First-principles data

| Formula | Symmetry | Case | Theory | Remark | Result | experimental value |
|---|---|---|---|---|---|---|
| LiHF | Fmmm, No. 69 | - | r²SCAN+rVV10 shifted to the HSE06 gap | - | refractive index at long wavelengths 1.36; electronic permittivity 1.84; refractive index at 589 nm 1.36; birefringence at long wavelengths 0.043; birefringence at 589 nm 0.045; Abbe number 100 | - |
| Rb4ScPu3Se8 | R-3m | - | r²SCAN+rVV10 | - | site moments (Pu) 4.83 μB | - |
| SrCaPd$_{4}$In$_{2}$ | P$\bar{6}$m2, No. 187 | - | r2SCAN | - | colour CIELAB (L*) 78; colour CIELAB (a*) -2; colour CIELAB (b*) 7; colour CIELAB (C*) 7 | - |
| hafnium zirconate | Cmmm, No. 65 | biaxially strained by +1.5% in the (100) plane | r2SCAN | - | longest distance from Hf to its first shell of neighbours 2.116 Å; strain normal to the (100) plane -0.600 % | - |
| P213 RhSi(110) on Pnma SrSnO3(001) | - | - | r²SCAN+rVV10 | - | shortest distance across 1.59 Å; interface dipole 0.617 eV | - |
| Y$_{6}$Sc$_{2}$Zn | P4$_{2}$/mnm, No. 136 | - | r2SCAN | - | states at the Fermi level 1.16 per eV per atom | - |
| W2Co3Ni3 | R32 | - | r2SCAN | - | calculated band gap 0.00 eV | - |
| ScMgB$_{4}$ | P6/mmm, No. 191 | - | r2SCAN | - | quadrupole coupling size (Mg) 0.903 MHz; highest NQR line (Mg) 0.271 MHz; field gradient Vzz (B) 1.02 ×10²¹ V/m²; field gradient's asymmetry (B) 0.00; quadrupole coupling size (B) 1.01 MHz; highest NQR line (B) 0.503 MHz | - |
| C$_{14}$H$_{12}$N$_{4}$O$_{3}$S | P2$_{1}$, No. 4 | - | r²SCAN+rVV10 | - | mean Bader charge (C) 0.21 e; mean Bader charge (H) 0.12 e; mean Bader charge (O) -0.77 e; mean Bader charge (N) -0.86 e; mean Bader charge (S) 1.39 e | - |
| CsSrTaO$_{4}$ | P2$_{1}$/m, No. 11 | - | HSE06 | - | calculated least direct gap 5.61 eV; calculated band gap with spin-orbit coupling 5.57 eV; calculated least direct gap with spin-orbit coupling 5.60 eV | - |
| Al$_{4}$NPAs$_{2}$ | P3m1, No. 156 | at 2 GPa | r2SCAN | - | lattice constant a 3.733 Å; lattice constant c 12.25 Å; density 3.401 g/cm³; mean distance to the nearest neighbour 2.202 Å; mean distance from the Al site to its first shell of neighbours 2.281 Å | - |
| VRu$_{2}$Rh$_{5}$ | Fmm2, No. 42 | - | r2SCAN | - | permittivity at 633 nm (ε1) -15; permittivity at 633 nm (ε2) 47 | - |
| BaRhO$_{6}$Br | P312, No. 149 | - | PBEsol | doubtful: two programs disagree under PBEsol | mean electron mass 2.47 electron masses | - |
| TiTcCoSn | F$\bar{4}$3m, No. 216 | - | r2SCAN | - | electrons per atom (filled shells, Ti 3d) 2.8; band centre from the valence band top (filled shells, Ti 3d) -2.45 eV; electrons per atom (filled shells, Tc 4d) 6.5; band centre from the valence band top (filled shells, Tc 4d) -2.36 eV; electrons per atom (filled shells, Co 3d) 8.0; band centre from the valence band top (filled shells, Co 3d) -2.18 eV | - |
| InGaN$_{2}$ | Pmc2$_{1}$, No. 26 | - | r2SCAN | - | powder d 7.23 pm/V; largest d with pump and harmonic polarised alike 13.0 pm/V; Miller ratio 0.039 pm/V | - |
| CuMgP$_{2}$O$_{7}$ | C2, No. 5 | - | r²SCAN shifted to the HSE06 gap | - | onset of direct absorption at 1 per μm 4.04 eV; calculated onset above band gap 0.10 eV; onset of direct absorption at 10 per μm 4.56 eV; direct absorption at 589 nm 0.00 per μm; efficiency of an ideal solar cell 0.5 μm thick by direct absorption 0.0 % | - |
| Zn$_{2}$SiO$_{5}$ | Imm2, No. 44 | - | r2SCAN | - | isochoric specific heat at 298 K 0.587 J/(g K) | - |
| Sb$_{2}$Se$_{2}$Te | C2/m, No. 12 | - | r²SCAN+D3(BJ) | - | volume 28.8 Å³ per atom | Sb2Se2Te (R3m): volume = 28.79 Å³/atom (diffraction) |
| Pd$_{3}$Cu | Imm2, No. 44 | - | r2SCAN | - | permittivity at 633 nm (ε1) -9.0; permittivity at 633 nm (ε2) 21 | - |
| a-Zn$_{17}$Sn$_{14.9}$In$_{8.5}$O$_{59.6}$ | - | - | r2SCAN | a learned potential made the glass | static dielectric constant 15.600 | - |
| Ga3VO7 | R3m | - | r2SCAN | - | largest longitudinal e 0.55 C/m²; largest longitudinal d 4.4 pC/N; largest shear d 8.0 pC/N; size of hydrostatic d 1.5 pC/N; largest longitudinal g 46.4 mV m/N; largest thickness coupling k2 1.5 % | - |
| MnGeS4 | C2/m | sheet, 2 layers | LDA | - | calculated band gap 0.00 eV | - |
| (010)-oriented α-gadolinium metaborate surface | - | terminated by 2 B, with 2 O beneath, from the bulk band edges | r2SCAN | - | surface electron affinity 3.08 eV | - |
| NiMnTeO6 | P42nm | at 300 K | r²SCAN+U | - | lattice thermal conductivity 28 W/(m K); isotopically pure lattice thermal conductivity 28 W/(m K); lattice thermal conductivity in 100 nm grains 14 W/(m K); lattice thermal diffusivity 9.5 mm²/s; isochoric heat capacity 2.90 MJ/(m³ K); heat capacity weighted anharmonic linewidth percent of frequency 0.71 | - |